glaserite-type K3YV2O8, electrons; HSE06 + spin-orbit coupling; (S²σ/τ)_max at T = 300 K 9.8 ×10¹⁰ W/(m K² s); (S²σ/τ)_max at T = 600 K 23 ×10¹⁰ W/(m K² s); (S²σ/τ)_max at T = 900 K 30 ×10¹⁰ W/(m K² s)
SrCuO2 (space group Cmcm), +2.4% shear strain between [010] and [001]; PET-OMat-S (machine-learned potential) (remark: without LO-TO splitting); top zone-centre optical mode 555 cm^-1; vs measured: unstrained SrCuO2 (Cmcm): highest zone-centre phonon = 580 cm⁻¹ (single crystal, polarized far-infrared reflectivity fit)
tetragonal Ba3TiS5 (space group I4/mcm, tetragonal), electrons; r2SCAN + spin-orbit coupling; S (600 K, doping 1e+18 cm⁻³) -711 μV K⁻¹; S (600 K, doping 1e+19 cm⁻³) -513 μV K⁻¹; S (600 K, doping 1e+20 cm⁻³) -316 μV K⁻¹; S (600 K, doping 1e+21 cm⁻³) -117 μV K⁻¹
tetragonal zircon BiVO4 (space group I4_1/amd, tetragonal), vacancy on the O sublattice, in the growth that favours it most; r2SCAN with HSE06 band edges (remark: further charges may be stable); formation energy (charge +2, Fermi level at VBM) -3.25 eV; formation energy (charge +1, Fermi level at VBM) -0.57 eV; formation energy (charge 0, Fermi level at VBM) 2.55 eV
rhombohedral Ca3Ni6PtB2 (space group R-3m, rhombohedral); r2SCAN; Ca 3d projected DOS at the Fermi level (states/eV per Ca atom) 0.12; Ni 3d projected DOS at the Fermi level (states/eV per Ni atom) 0.15; Pt 5d projected DOS at the Fermi level (states/eV per Pt atom) 0.092; B 2p projected DOS at the Fermi level (states/eV per B atom) 0.17
orthorhombic Nb2Sb2S7 (space group Imm2, orthorhombic); r2SCAN+rVV10; second-order elastic constant C44 15.1 GPa; second-order elastic constant C55 21.6 GPa; second-order elastic constant C66 36.1 GPa
Tl2YNpCl8 (space group P2/m); r2SCAN+rVV10; calculated minimum direct band gap 1.87 eV
Hf2B3 (space group Cmcm), interstitial C; r2SCAN; C binding energy (one added atom) -0.03 eV; volume occupied by a single inserted C atom 8.2 Å^3; change in the cell's net magnetic moment due to a single carbon interstitial 0.00 μ_B
trigonal EuRhTeO6 (space group P-31c, trigonal); r2SCAN; magnetisation μ_0M 0.59 T; P(E_F) 100 %
triclinic GeSiC (space group P1, triclinic), neutral Si antisite on the Ge site (site 4 of 4), 48-atom cell; r2SCAN; mean radial displacement of the defect's first coordination shell (positive outward) -0.071 Å; greatest distance moved by any host atom 0.072 Å
triclinic Ac6CrSi2S14 (space group P1, triclinic); r2SCAN+rVV10; magnetization M 0.00 μB/atom
rhombohedral Sc8C3OS4 (space group R-3m, rhombohedral); r2SCAN; CIELAB lightness 64; CIE a* -5; CIELAB yellow-blue coordinate b* 0.00; chroma C* 5
triclinic CoCr3P6Te2O24 (space group P1, triclinic); HSE06; calculated band-gap energy 2.06 eV
MoO3 (space group I-42d); r2SCAN+U; heat of formation -1.88 eV atom⁻¹; vs measured: MoO3 (MoO3 type, Pnma): formation enthalpy = -745.6 kJ/mol (298 K)
Hf2VAu (space group P4/mmm); SevenNet-0 (machine-learned potential) (remark: without LO-TO splitting); top zone-centre optical mode 176 cm^-1
orthorhombic Nd11Ni4In9 (space group Cmmm, orthorhombic); r2SCAN; Nd 5d projected DOS at the Fermi level (states/eV per Nd atom) 0.74; Ni 3d projected DOS at the Fermi level (states/eV per Ni atom) 0.30; In 5s projected DOS at the Fermi level (states/eV per In atom) 0.034; In 5p projected DOS at the Fermi level (states/eV per In atom) 0.34
tetragonal Zr2Co (space group I4/mcm, tetragonal); HSE06; heat of formation -0.04 eV atom⁻¹; vs measured: formation enthalpy = -79.19 kJ/mol (298 K, direct synthesis calorimetry)
HfGeSe (space group P4/nmm), (001) surface; r2SCAN; workfunction 4.69 eV
belloite (Cu(OH)Cl); HSE06; calculated band-gap energy 3.31 eV; vs measured: optical gap = 2.4 eV (roughly, taking the absorption edge as indirect, at room temperature, by optical absorption, on a powder)
orthorhombic SrCd3O4 (space group Cmmm, orthorhombic); r2SCAN; Cd 4d orbital occupancy per atom 9.9; normalized first moment of the occupied Cd 4d projected density of states about the VBM -6.71 eV; O 2p orbital occupancy per atom 5.3; normalized first moment of the occupied O 2p projected density of states about the VBM -1.75 eV
C8H18N2O9 (space group P2/c); HSE06; calculated band-gap energy 6.72 eV
orthorhombic SnGe5Si2 (space group Cmm2, orthorhombic); TPSS; density of states within about 0.2 eV of the Fermi energy 0.028 states/eV per atom
hexagonal BaIn6Bi4 (space group P-6m2, hexagonal); r2SCAN+rVV10; unscreened Drude plasma energy 2.25 eV; minimum principal-axis bare plasma energy ħω_p,min 2.15 eV; energy of the lowest plasmon mode 10.76 eV; negative of the ratio of the real to the imaginary part of the permittivity at 633 nm 0.18; total solar absorptance of an opaque surface 35 %; luminous transmittance of a 10 nm thick film 14 %
cubic MgCo2S4 (space group Fd-3m, cubic); r2SCAN; S quadrupolar asymmetry parameter η_Q 0.00; S quadrupolar coupling magnitude 4.29 MHz; S NQR frequency ν_NQR (highest line) 2.14 MHz